compound, symmetry, system, measured, theory, Debye temperature (elastic) [K]
V2CrMo, P4/mmm, -, -, DFT (r2SCAN), 382.0
LaSbO₃, #160, -, -, DFT-PBEsol, 205.3
KAgZn₃S₄, #8, -, -, SevenNet-0 (machine-learned potential), 221.7
LaZnSi, #187, -, -, DFT-PBEsol, 378.1
Cs₂SnS₂O₈, #166, -, -, DFT-PBEsol, 214.1
Ti₃B₂O, #12, -, -, DFT (r2SCAN), 760.3
SrCa₂N₂, #164, -, -, DFT-PBEsol, 369.7
LaIn2BiTe3S, Pm, -, -, DFT-PBEsol, 147.0
sodium hydrosulfide (NaHS), #11, with the lattice vectors of NaHSe, -, DFT-PBEsol, 179.1
Ca2Al2Ga2SnGe, Cmmm, 1 + 1 superlattice, -, PET-OMAD-S (machine-learned potential), 313.8
lithium niobate-type magnesium titanate, -, -, "MgTiO3 (R-3): Debye temperature 687 K (from elastic constants, from the density and sound velocities measured by Liebermann)", DFT-PBEsol, 713.0
Mg₃LuTi₂N₃O₃, #12, -, -, DFT (r2SCAN), 755.6
MgWRh2, P4/mmm, -, -, DFT (LDA), 407.2
Cs₄RhO₄, #12, -, -, DFT-PBEsol, 170.1
CaCuO₂, #65, -, -, DFT (r2SCAN), 467.5
K₆Ag₂IBr₃, #5, -, -, DFT-PBEsol, 141.9
InAu₂Bi, #38, -, -, PET-OMAD-S (machine-learned potential), 125.1
YNi3B2, P6/mmm, on the lattice of YRh3B2, -, DFT (r2SCAN), 428.5
CaLaAuSSe2, Cmcm, -, -, DFT (r2SCAN), 197.5
NiAu2, I4/mmm, -, -, DFT-PBEsol, 202.6
Ba₃S₂Se, #164, -, -, DFT-PBEsol, 238.6
BaSrTe2, R3m, -, -, DFT-PBEsol, 180.8
Sr₂Zn₂In₂Al₃Ga, #5, -, -, DFT-PBEsol, 292.6
NbCrMo₄, #65, -, -, DFT (r2SCAN), 456.7